At the GGA-PBE level, TiWSi (space group #156) shows an average DOS within approximately ±0.2 eV of the Fermi level of 0.570 states/eV per atom and a mean Fermi velocity ⟨vF⟩ of 2.173 10⁵ m/s.

At the r²SCAN level, LuHfNbO6 (space group #9) shows a volume of 11.6 Å^3/atom.

According to r²SCAN, TiVMoC2 (space group #160) has a formation energy from the elements of -0.60 eV/atom.

According to r²SCAN+U, Fr2RbCoF6 (space group #225) (remark: the magnetic order is undecided) has a magnetization of 0.23 T.

At the vdW-DF-cx level, zirconium tritelluride (space group #11) shows a formation energy from the elements of -0.73 eV/atom.

At the r²SCAN level, Mg2Ga2Al (space group I4/mmm) shows a formation energy from the elements of -0.01 eV/atom.

At the HSE06+D3 level, TlAlSi2As4 (space group Ima2) shows a calculated Eg (direct) of 1.43 eV, a mass density of 4.69 g/cm^3 and an E_hull (compound itself excluded from the hull) of 185 meV per atom.

According to r²SCAN+U, Fe3V2O8 (space group P1) has a mass density of 4.99 g/cm^3 and an E_hull (compound itself excluded from the hull) of 61 meV per atom.

According to r²SCAN+U, CrNbF6 (space group I4/m) has a volume of 16.3 Å^3/atom. In the lab, CrNbF6 (I4/mmm) shows a volume of 16.22 Å³/atom (293 K, diffraction).

According to LDA, Ta2MoN3 (space group #187) (on the lattice of W2MoN3) has an average DOS within approximately ±0.2 eV of the Fermi level of 0.344 states/eV per atom.

At the r²SCAN level, titanium sesquioxide (space group #12) shows a formation energy from the elements of -3.11 eV/atom. Measurements on Ti2O3 (β, R-3c) find a formation enthalpy of -1520.9 kJ/mol, or -3.1526 eV/atom (298 K).

According to PET-OMat, K2LiVF6 (space group #225) has an isochore slope dP/dT at 300 K computed with a machine-learned force field of 5.22 MPa/K.

According to r²SCAN, ordered Na0.5Li0.5Pd (space group #187) has a volume of 15.3 Å^3/atom.

At the r²SCAN+rVV10 level, magnesium sulphide (space group #194) shows a formation energy from the elements of -1.63 eV/atom. Experiment gives MgS (Fm-3m) a formation enthalpy of -1.79 eV/atom (298.15 K).

At the DD-RSH-CAM with spin-orbit coupling level, demicheleite-(Cl) (BiSCl) (space group Pnma) shows a calculated lowest direct band-to-band transition energy minus band gap in DD-RSH-CAM of 0.10 eV.

According to r²SCAN, lead indium niobate (space group #146) has a mass density of 8.57 g/cm^3, an E_hull (compound itself excluded from the hull) of 28 meV per atom and an E_coh of 5.15 eV/atom.

At the GGA-PBE level, cubic lutetium dihydride shows a calculated electronic band gap of 0.00 eV. In experiments on it, the band gap is 0 eV (cubic fluorite, metallic, no gap).

According to GGA-PBEsol, TaMo2B6 (space group #166) has a transverse elastic wave velocity in the polycrystal of 4.423 km s⁻¹ and a ΘD (elastic) of 709.3 K.

According to r²SCAN+U, FeHf(PO4)2 (space group #12) has a calculated Eg (direct) of 3.67 eV.

At the the Bethe-Salpeter equation (on r²SCAN's bands) level, TiBAsO6 (space group #3) shows a lowest singlet exciton binding energy from the Bethe–Salpeter equation of 2.007 eV, an energy of the first bright exciton relative to the lowest singlet exciton of 685 meV, an energy spacing from the lowest singlet exciton (S1) to the first nondark one of 0.000 meV, a total oscillator strength of the lowest bright exciton of 0.27 per nm³, an oscillator strength of the first bright exciton along its strongest polarization direction of 0.8 per nm³ and an exciton singlet–triplet splitting of 437.4 meV.

At the r²SCAN+rVV10 level, phosphoryl trifluoride (space group #164) shows a magnetization M of 0.00 μB/atom.

According to PBEsol with the coupling to phonons, Nb5W (space group #65) has a γ of 30.42 mJ/(mol K²).

At the r²SCAN level, TaWMo2 (space group #35) shows a minimum optical phonon frequency ω_min at the Γ point (imaginary modes negative) of 102.2 cm⁻¹.

According to HSE, LiCuS (space group #166) has a volume of 14.6 Å^3/atom.